DFT results

When a-Ge32As38Te30 (at.%) is calculated with r2SCAN+rVV10 (remark: a learned potential made the glass), the density is 5.22 g/cm³.
When HfZrVN3 (hafnium zirconium vanadium nitride) (P63mc) is calculated with r2SCAN, the density is 9.333 g/cm³, the mean distance to the nearest neighbour is 2.178 Å, the lattice constant a is 3.042 Å, the lattice constant c is 16.11 Å and the mean distance from the V site to its 6 nearest neighbours is 2.141 Å.
We ran r2SCAN on TiIrGe (titanium iridium germanide) (Pnma) and found that its density is 11.37 g/cm³, its energy above competing phases is -74 meV/atom, its cohesive energy is 6.01 eV/atom and its states at Fermi level is 0.77 per eV per atom.
When AuAl3As2Te2 (P-4m2) is calculated with r2SCAN+rVV10, the density is 5.44 g/cm³, the energy above competing phases is 57 meV/atom and the cohesive energy is 3.69 eV/atom.
When ScHf2N (C2221) is calculated with r2SCAN, the density is 9.83 g/cm³, the energy above competing phases is 108 meV/atom, the cohesive energy is 6.38 eV/atom and the states at Fermi level is 0.70 per eV per atom.
When Na3SbS2Se2 (Fmm2) is calculated with HSE06, the density is 3.370 g/cm³, the mean distance to the nearest neighbour is 2.585 Å, the lattice constant a is 9.860 Å, the lattice constant b is 10.83 Å, the lattice constant c is 7.619 Å and the mean distance from the Sb site to its 4 nearest neighbours is 2.408 Å.
We ran r2SCAN+rVV10 on Cs2Ge2Te5 (P213) and found that its density is 4.54 g/cm³, its energy above competing phases is 46 meV/atom and its cohesive energy is 3.00 eV/atom.
When Ce2Zn17 (R-3m) is calculated with PBEsol, the density is 7.817 g/cm³, the mean distance to the nearest neighbour is 2.605 Å, the lattice constant a is 8.875 Å, the lattice constant c is 13.00 Å and the mean distance from the Ce site to its 19 nearest neighbours is 3.253 Å. Experimentally, it has a = 9.091, c = 13.285 Å (diffraction).